rhombohedral CdIn₂SiO₆ in #146, ordered R3 structure with 65% unlike-atom pairs; SevenNet-0 (machine-learned potential); ΔE relative to the R-3 configuration: -10.77 meV atom⁻¹
monoclinic Cu₂PdTe₂Se in #12; DFT (r2SCAN); σ_abs/V for a small spherical nanoparticle in water at λ = 400–700 nm: 33 μm²/μm³; σ_abs/V for a small spherical nanoparticle in water at λ = 700–1350 nm: 5.8 μm²/μm³
monoclinic InGaZnO₄ in #10, Hf_In-V_Ga associate, ordered alloy phase; DFT (r2SCAN) (remark: Hf_In–v_Ga can rearrange into a lower defect; v_Ga can rearrange into a lower defect); association energy (isolated defects minus complex) for Hf_In⁺ + V_Ga³⁻ -> (Hf_In-V_Ga)²⁻: 1.13 eV
triclinic CaNbVO₆ in #1; DFT (r2SCAN); lattice parameter a: 3.711 Å; lattice parameter b: 5.165 Å; lattice parameter c: 7.046 Å; D_calc: 3.973 g cm⁻³; average nearest-neighbour interatomic distance: 1.854 Å
tetragonal Y₃AuZn₂ in #123; DFT (LDA); computed E_gap: 0.00 eV
InSnF3 in Cm; r2SCAN+rVV10 and r2SCAN; stiffness coefficient c44: 11.2 GPa; stiffness coefficient c55: 14.6 GPa; stiffness coefficient c66: 6.8 GPa; stiffness coefficient c15: 2.3 GPa; stiffness coefficient c25: -19.5 GPa; stiffness coefficient c35: -1.8 GPa
trigonal TlMgSbCl₆ in #149; r2SCAN+rVV10; ΔE_hull: 50 meV atom⁻¹; cohesive energy (E_coh): 3.11 eV per atom; D_calc: 3.53 g cm⁻³; heat of formation with spin-orbit effects included: -1.440 eV per atom
orthorhombic BaTeS₃ in #62, conduction electrons; HSE06 with spin–orbit coupling; Seebeck coefficient (1e+18 cm⁻³ doping, 600 K): -667 μV/K; Seebeck coefficient (1e+19 cm⁻³ doping, 600 K): -469 μV/K; Seebeck coefficient (1e+20 cm⁻³ doping, 600 K): -272 μV/K; Seebeck coefficient (1e+21 cm⁻³ doping, 600 K): -94 μV/K
tetragonal Ca₄LaS₅ in #139; DFT (r2SCAN); computed E_gap: 0.00 eV
trigonal BaGaBi in #156; r2SCAN+rVV10; bandgap pressure coefficient αP: -2.4 meV/GPa; computed band-gap deformation potential dE_g/d ln V: 0.09 eV; computed direct band gap deformation potential ∂Eg,dir/∂ln V: 0.20 eV; hydrostatic bulk modulus: 36.5 GPa
rhombohedral In₃AlAs₄ in #160, under uniaxial strain of +0.8% in the [11-20] direction; DFT (r2SCAN) (remark: without LO-TO splitting); highest-frequency Γ mode without LO–TO splitting: 357 cm⁻¹
cubic CsPN₂ in #227; DFT-PBEsol; static dielectric constant: 14.2
monoclinic La₂Co₂Al in #15; DFT (r2SCAN); D_calc: 6.73 g cm⁻³; cohesive energy (E_coh): 4.31 eV per atom; D(EF): 0.69 per eV per atom
orthorhombic Nb₅Os in #65; DFT (r2SCAN); B0: 213 GPa
monoclinic IrSiS in #14, V_Ir; r2SCAN with HSE06 band edges; (+/0) CTL above the VBM: 0.79 eV; (+/0) CTL below the CBM: 1.02 eV; (0/-) CTL above the VBM: 1.13 eV; (0/-) CTL below the CBM: 0.68 eV
trigonal Sc₂Ru₃Sn in #164; DFT (r2SCAN); DOS(EF): 0.67 per eV per atom
monoclinic Ag₅Hg₄P₈Cl₅ in #12; DFT (r2SCAN); stiffness coefficient c11: 91.2 GPa; stiffness coefficient c12: 45.6 GPa; stiffness coefficient c13: 35.1 GPa; stiffness coefficient c22: 84.2 GPa; stiffness coefficient c23: 38.9 GPa; stiffness coefficient c33: 114 GPa
TaIr₀.₇₅Co₂.₂₅ in #221, statistically disordered mixed crystal; DFT (r2SCAN); mean nearest-neighbor Ta–Ir bond distance: 2.66 Å; mean nearest-neighbor Ta–Co bond distance: 2.62 Å; mean separation between nearest-neighbor iridium atoms: 2.70 Å; mean nearest-neighbor Ir–Co bond distance: 2.64 Å; mean separation between nearest-neighbor cobalt atoms: 2.61 Å
tetragonal Cu₃Te₂ in #99, lattice parameters set to Ag₃Te₂ values; HSEsol+SOC (remark: doubtful: a control may not isolate what it is meant to, or may not be quite as described); density of states within about 0.2 eV of the Fermi energy: 0.346 states/eV per atom
tetragonal Mg₂TiO₄; DFT (r2SCAN); mean linear CTE at room temperature: 7.6 ppm/K; linear thermal expansivity α averaged over the range 300–1000 K: 9.5 ppm/K; fully quasi-harmonic thermal expansion coefficient at room temperature: 7.8 ppm/K; thermodynamic Gruneisen parameter (300 K): 1.25; thermal pressure coefficient γV at room temperature: 3.5 MPa/K; zero-point volume expansion: 0.93 % of volume; vs experiment: Mg2TiO4 (qandilite, Fd-3m): linear thermal expansion coefficient = 9.2 10⁻⁶/K (powder, 298 K, 25 C term of polynomial fit to lattice parameters over 25-890 C, high-temperature neutron diffraction)
Tl2HgSnTe4 in I-42m, holes; r2SCAN with spin–orbit coupling (remark: The undoped crystal's own electrons and holes change the coefficient by 10 μV/K or more up to 10¹⁸ per cm³ at 300 K, up to 10¹⁹ at 600 K and up to 10²⁰ at 900 K, and the second set's often at heavier doping and lower temperature too. Those values, of which some even have their sign reversed, hang on the gap, and on giving electrons and holes the same relaxation time. r2SCAN usually makes a gap too narrow. HSE06 gives these bands a gap of 0.38 eV); Seebeck coefficient (1e+18 cm⁻³ doping, 600 K): -132 μV/K; Seebeck coefficient (1e+19 cm⁻³ doping, 600 K): 95 μV/K; Seebeck coefficient (1e+20 cm⁻³ doping, 600 K): 127 μV/K; Seebeck coefficient (1e+21 cm⁻³ doping, 600 K): 67 μV/K
B2 TiRu in #221; vdW-DF2; volume: 15.5 Å³ per atom; vs experiment: volume = 14.47 Å³/atom (diffraction)
Ta3IrAl2C in Fd-3m; DFT (r2SCAN); interband contribution to ε2 at 0.5 eV: 65; interband contribution to ε2 at 0.75 eV: 69; interband contribution to ε2 at 1 eV: 36; interband contribution to ε2 at 1.25 eV: 27; interband contribution to ε2 at 1.5 eV: 26; interband contribution to ε2 at 2 eV: 20
bilayer perovskite Sr₃Rh₂O₇; DFT (r2SCAN); Vzz(Rh): 9.03 ×10²¹ V/m²; asymmetry parameter of the electric field gradient at Rh: 0.01